Simulation summary

RbKMo2F6 (I4/mmm); r2SCAN+U; maximum atomic magnetic moment μ$_{max}$ 2.26 μB; saturation magnetisation μ_0M_s 0.00 T; energy gain of the FM state over the most stable alternative spin configuration -61 meV per magnetic atom
MgNi(CN$_{2}$)$_{2}$ (Pnnm); r2SCAN+rVV10; maximum atomic magnetic moment μ$_{max}$ 1.56 μB; saturation magnetisation μ_0M_s 0.00 T; energy gain of the FM state over the most stable alternative spin configuration -4.2 meV per magnetic atom
Y2MnCrO6 (P21/c); r²SCAN (remark: the magnetic order is undecided); maximum atomic magnetic moment μ$_{max}$ 3.21 μB; saturation magnetisation μ_0M_s 0.00 T; energy gain of the FM state over the most stable alternative spin configuration -13 meV per magnetic atom
Cs$_{3}$W$_{2}$I$_{9}$ (R3m); r2SCAN+rVV10; maximum atomic magnetic moment μ$_{max}$ 1.46 μB; saturation magnetisation μ_0M_s 0.00 T
FeCr(BO$_{3}$)$_{2}$ (P2$_{1}$/c); r2SCAN+U; maximum atomic magnetic moment μ$_{max}$ 4.05 μB; saturation magnetisation μ_0M_s 0.00 T; energy gain of the FM state over the most stable alternative spin configuration -58 meV per magnetic atom
YbC2 (I4/mmm); r²SCAN; maximum atomic magnetic moment μ$_{max}$ 0.28 μB; saturation magnetisation μ_0M_s 0.07 T; absolute value of the spin polarization at E$_{F}$ 88 %; energy gain of the FM state over the most stable alternative spin configuration 0.0 meV per magnetic atom
RbV2S2F (P4/mmm); r2SCAN+rVV10; maximum atomic magnetic moment μ$_{max}$ 1.99 μB; saturation magnetisation μ_0M_s 0.00 T; energy gain of the FM state over the most stable alternative spin configuration -396 meV per magnetic atom
lithium chromate(V) (Pmn2$_{1}$); r²SCAN; maximum atomic magnetic moment μ$_{max}$ 0.77 μB; saturation magnetisation μ_0M_s 0.14 T; energy gain of the FM state over the most stable alternative spin configuration 1 meV per magnetic atom
K$_{2}$ScCrO$_{4}$ (P2/m); r2SCAN+U; maximum atomic magnetic moment μ$_{max}$ 2.51 μB; saturation magnetisation μ_0M_s 0.00 T; energy gain of the FM state over the most stable alternative spin configuration -1 meV per magnetic atom
KAg$_{2}$FeV$_{2}$O$_{8}$ (P$\bar{3}$m1); r2SCAN+rVV10; maximum atomic magnetic moment μ$_{max}$ 3.90 μB; saturation magnetisation μ_0M_s 0.00 T; energy gain of the FM state over the most stable alternative spin configuration -3 meV per magnetic atom [experiment: KAg2FeV2O8 (P-3): ordered moment = 3 μB (for Fe, 1.5 K, neutron powder diffraction)]
CaCu3Mn4O12 (Im-3); PBE+U; maximum atomic magnetic moment μ$_{max}$ 3.34 μB; saturation magnetisation μ_0M_s 0.86 T; absolute value of the spin polarization at E$_{F}$ 77 %; energy gain of the FM state over the most stable alternative spin configuration 31 meV per magnetic atom
PbMn(BO$_{3}$)$_{2}$ (R$\bar{3}$); r2SCAN+U; maximum atomic magnetic moment μ$_{max}$ 4.27 μB; saturation magnetisation μ_0M_s 0.00 T; energy gain of the FM state over the most stable alternative spin configuration -11 meV per magnetic atom
K$_{2}$CuBr$_{2}$Cl$_{2}$ (Cmmm); r2SCAN+rVV10; maximum atomic magnetic moment μ$_{max}$ 0.51 μB; saturation magnetisation μ_0M_s 0.00 T; energy gain of the FM state over the most stable alternative spin configuration -17 meV per magnetic atom
digadolinium carbide (R$\bar{3}$m); r²SCAN; maximum atomic magnetic moment μ$_{max}$ 7.09 μB; saturation magnetisation μ_0M_s 2.56 T; absolute value of the spin polarization at E$_{F}$ 2 %; energy gain of the FM state over the most stable alternative spin configuration 30 meV per magnetic atom [experiment: saturation moment per atom = 5.2 μB (anti-CdCl2-type layered rhombohedral, single crystal, 2 K, vibrating sample magnetometry)]
Ta$_{2}$Mo$_{2}$Fe$_{3}$ (P6/mmm); r²SCAN; maximum atomic magnetic moment μ$_{max}$ 2.29 μB; saturation magnetisation μ_0M_s 0.00 T; absolute value of the spin polarization at E$_{F}$ 0.0 %; energy gain of the FM state over the most stable alternative spin configuration -33.2 meV per magnetic atom
As1 Br1 Mn2 (P-3m1); r2SCAN+U+rVV10; maximum atomic magnetic moment μ$_{max}$ 4.54 μB; saturation magnetisation μ_0M_s 0.00 T; energy gain of the FM state over the most stable alternative spin configuration -190.6 meV per magnetic atom
FePd5H (Cm); r²SCAN; maximum atomic magnetic moment μ$_{max}$ 3.45 μB; saturation magnetisation μ_0M_s 0.59 T; absolute value of the spin polarization at E$_{F}$ 49 %; energy gain of the FM state over the most stable alternative spin configuration 51 meV per magnetic atom
ThMn2P2 (I4/mmm); r²SCAN; maximum atomic magnetic moment μ$_{max}$ 3.07 μB; saturation magnetisation μ_0M_s 0.00 T; absolute value of the spin polarization at E$_{F}$ 0.0 %; energy gain of the FM state over the most stable alternative spin configuration -79 meV per magnetic atom
CsFe$_{2}$Cl$_{7}$ (I4/mmm); r2SCAN+U+rVV10; maximum atomic magnetic moment μ$_{max}$ 3.85 μB; saturation magnetisation μ_0M_s 0.00 T; energy gain of the FM state over the most stable alternative spin configuration -140.7 meV per magnetic atom
K$_{2}$FeCl$_{6}$ (I4/mmm); PBE; maximum atomic magnetic moment μ$_{max}$ 1.82 μB; saturation magnetisation μ_0M_s 0.00 T; energy gain of the FM state over the most stable alternative spin configuration -6 meV per magnetic atom
MgFeSiO$_{4}$ (Imma); r2SCAN+U; maximum atomic magnetic moment μ$_{max}$ 3.47 μB; saturation magnetisation μ_0M_s 0.00 T; energy gain of the FM state over the most stable alternative spin configuration -15 meV per magnetic atom
TlNi$_{2}$Te$_{2}$ (I4/mmm); r2SCAN+rVV10; maximum atomic magnetic moment μ$_{max}$ 0.48 μB; saturation magnetisation μ_0M_s 0.11 T; absolute value of the spin polarization at E$_{F}$ 15 %; energy gain of the FM state over the most stable alternative spin configuration 6 meV per magnetic atom
GdOsH$_{6}$ (R3m); r²SCAN; maximum atomic magnetic moment μ$_{max}$ 6.93 μB; saturation magnetisation μ_0M_s 0.00 T; energy gain of the FM state over the most stable alternative spin configuration -40 meV per magnetic atom
Na$_{3}$Cr$_{5}$O$_{8}$ (P2/m); r2SCAN+U (remark: the magnetic order is undecided); maximum atomic magnetic moment μ$_{max}$ 3.61 μB; saturation magnetisation μ_0M_s 0.35 T; energy gain of the FM state over the most stable alternative spin configuration -37 meV per magnetic atom